{"compound": "SrAl2C2", "space_group": "P-3m1", "method": "GGA-PBEsol", "Debye temperature derived from elastic moduli [K]": 702.7}
{"compound": "ZrBaGe3O9", "space_group": "P-6c2", "method": "r²SCAN", "static dielectric constant ε_0": 10.4, "observed": "static permittivity = 9.45 (polycrystal, microwave resonance)"}